{"compound": "M-yttrium tantalate", "lab value": "b = 10.931 Å (powder X-ray diffraction, on the paper's own axes); YTaO4 (phase not stated): density 7.5 g/cm³ (Nb-activated phosphor)", "method": "r2SCAN", "a [Å]": 6.995, "b [Å]": 10.97, "unit-cell parameter c [Å]": 5.066, "density [g/cm^3]": 7.513, "average nearest-neighbor distance [Å]": 1.965, "β (conventional cell) [degrees]": 130.6}
{"compound": "LuY3O6", "space_group": "C2, no. 5", "system": "Ni incorporated on the Lu sublattice, Wyckoff site 2a, x = 0, y = 0, z = 0", "method": "r2SCAN with HSE06 band edges", "remark": "further charges may be stable", "E(2-/-) - E_VBM [eV]": 4.23, "E_CBM - E(2-/-) [eV]": 1.37, "E(3-/2-) - E_VBM [eV]": 5.04, "E_CBM - E(3-/2-) [eV]": 0.55}
{"compound": "MgRh2Ga5", "space_group": "Immm", "method": "r2SCAN", "imaginary part of the interband dielectric function at 3 eV": 13, "imaginary part of the interband dielectric function at 5 eV": 12}
{"compound": "Nb2Co21B6", "space_group": "Fm-3m, no. 225", "system": "(110)-oriented surface, Nb2Co7B2 termination above Co", "method": "r2SCAN", "WF [eV]": 4.62}
{"compound": "CaIn5Bi2", "space_group": "Pbam, no. 55", "method": "r2SCAN+rVV10", "imaginary part of the interband dielectric function at 3 eV": 12, "imaginary part of the interband dielectric function at 5 eV": 3.0}
{"compound": "Zn3CdSe4", "space_group": "Amm2, no. 38", "method": "Stillinger-Weber (force field)", "remark": "without LO-TO splitting", "highest Γ-point phonon frequency [cm^-1]": 373}
{"compound": "Pd3Tl2S2", "space_group": "R-3m, no. 166", "method": "r2SCAN", "elastic stiffness constant C11 [GPa]": 82.5, "elastic stiffness constant C12 [GPa]": 58.5, "elastic stiffness constant C13 [GPa]": 42.7, "elastic stiffness constant C33 [GPa]": 94.7, "elastic stiffness constant C44 [GPa]": 20.1, "elastic stiffness constant C14 [GPa]": -2.8}
{"compound": "Y3Rh9B2As", "space_group": "P-3m1, no. 164", "method": "r2SCAN", "average interband contribution to Im(ε) in the 800–2500 nm range": 22}
{"compound": "PaCo3", "space_group": "P6_3/mmc, no. 194", "system": "elements: metals", "method": "r2SCAN", "formation energy E_f of the most favorable swap defect between two different elements [eV]": 2.67}
{"compound": "LiNiSnO4", "space_group": "Imma", "method": "Boltzmann equation in r2SCAN+U", "remark": "without scattering by spins", "ratio of maximum to minimum directional lattice thermal conductivity at room temperature from the Boltzmann transport equation with r2SCAN+U": 1.32, "κ_lat along the lowest-conductivity axis (T = 300 K, BTE, r²SCAN+U) [W/m-K]": 8.93, "average lattice thermal conductivity at room temperature from the Boltzmann transport equation with r2SCAN+U [W/m-K]": 10.16, "average lattice thermal conductivity at room temperature for a grain size of 20 nm (r2SCAN+U) [W/m-K]": 3.92}
{"compound": "Ba2SeF2", "space_group": "I4/mmm, no. 139", "method": "r2SCAN+rVV10", "root-mean-square displacement of barium along the c axis at 298 K [Å]": 0.099, "u_rms of Ba perpendicular to c at 298 K [Å]": 0.101, "root-mean-square displacement of selenium along the c axis at 298 K [Å]": 0.119, "u_rms of Se perpendicular to c at 298 K [Å]": 0.103, "root-mean-square displacement of fluorine along the c axis at 298 K [Å]": 0.116, "u_rms of F perpendicular to c at 298 K [Å]": 0.111}
{"compound": "cadmium indium sulfide", "space_group": "Fd-3m, no. 227", "lab value": "bulk modulus 78 GPa (powder, high-pressure X-ray diffraction)", "method": "r2SCAN", "bulk modulus [GPa]": 74}
{"compound": "wurtzite gallium nitride", "space_group": "P6_3mc, no. 186", "system": "complex of Ge incorporated on the Ga sublattice and Al incorporated on the Ga sublattice", "method": "HSE06", "association energy for Al_Ga⁰ + Ge_Ga⁺ ⇌ (Al_Ga–Ge_Ga)⁺ (positive = bound) [eV]": -0.01}
{"compound": "VCuAl", "space_group": "P4/nmm, no. 129", "system": "(100)-oriented surface, t_film = 7.6 Å", "method": "HSE06", "remark": "doubtful: it includes the strain energy of another functional's geometry", "E_surf [J/m²]": 2.12}
{"compound": "TiMo3S7Te", "space_group": "P3m1, no. 156", "system": "neutral Mo-on-S antisite (site 6 of 7), 36-atom supercell, elemental reference states", "method": "r2SCAN+rVV10", "formation energy [eV]": 5.03}
{"compound": "Y2RhIrGa4", "space_group": "Amm2, no. 38", "method": "r2SCAN", "resistivity–mean free path product along the worst axis [×10⁻¹⁶ Ω m²]": 15.4}
{"compound": "BaGeTeO6", "space_group": "P-6c2, no. 188", "method": "r2SCAN", "per-atom electron population of the occupied Te(5s) states": 0.7, "tellurium 5s band centre (filled states only, valence band top at zero) [eV]": -9.09, "per-atom electron population of the occupied Te(5p) states": 1.3, "tellurium 5p band centre (filled states only, valence band top at zero) [eV]": -4.72, "per-atom electron population of the occupied O(2p) states": 5.1, "oxygen 2p band centre (filled states only, valence band top at zero) [eV]": -1.94}
{"compound": "ScCoAl3", "space_group": "Pnma, no. 62", "method": "r2SCAN", "electric field gradient Vzz at Sc [×10²¹ V/m²]": 2.99, "EFG asymmetry parameter η at the Sc site": 0.32, "absolute value of eQV_zz/h at the scandium nucleus [MHz]": 15.9, "highest pure quadrupole resonance frequency of scandium [MHz]": 3.37, "electric field gradient Vzz at Co [×10²¹ V/m²]": -2.99, "EFG asymmetry parameter η at the Co site": 0.98}
{"compound": "C24H20BrNO3", "space_group": "P1, no. 1", "method": "HSE06", "calculated electronic band gap [eV]": 5.10}
{"compound": "magnesium tetrafluoroborate", "space_group": "C2/m, no. 12", "system": "mobile electrons", "method": "HSE06 with spin–orbit coupling", "largest ratio of power factor to scattering time at room temperature [×10¹⁰ W/(m K² s)]": 3.3, "largest ratio of power factor to scattering time at 600 K [×10¹⁰ W/(m K² s)]": 9.3, "largest ratio of power factor to scattering time at 900 K [×10¹⁰ W/(m K² s)]": 17}
{"compound": "tetragonal Ba2HfS4 (101)/triclinic HfZrO4 (110) [baddeleyite (110)] heterojunction", "method": "r2SCAN+rVV10 with HSE06 band edges", "valence-band offset (Ba2HfS4 minus HfZrO4) [eV]": 2.02, "conduction-band offset (Ba2HfS4 minus HfZrO4) [eV]": -1.72}
{"compound": "BaAu4Al4", "space_group": "P4_2/nmc, no. 137", "method": "r2SCAN", "volume-normalized absorption cross section of a small nanosphere in water (400–700 nm) [μm²/μm³]": 17, "volume-normalized absorption cross section of a small nanosphere in water (700–1350 nm) [μm²/μm³]": 4.6}
{"compound": "WMoTe4", "space_group": "Cmm2, no. 35", "method": "r2SCAN with spin–orbit coupling", "remark": "The undoped crystal's own electrons and holes change the coefficient by 10 μV/K or more up to 10¹⁹ per cm³ at 900 K, and the second set's often at heavier doping and lower temperature too. Those values hang on the gap, and on giving electrons and holes the same relaxation time. r2SCAN usually makes a gap too narrow. HSE06 gives these bands a gap of 1.07 eV", "intrinsic conductivity normalised by the relaxation time τ at 600 K [×10¹⁸ per Ω m s]": 0.0024, "intrinsic conductivity normalised by the relaxation time τ at 900 K [×10¹⁸ per Ω m s]": 0.070}
{"compound": "B1 lutetium nitride", "method": "r2SCAN", "Lu RMS displacement per axis at 0 K [Å]": 0.028, "N RMS displacement per axis at 0 K [Å]": 0.053}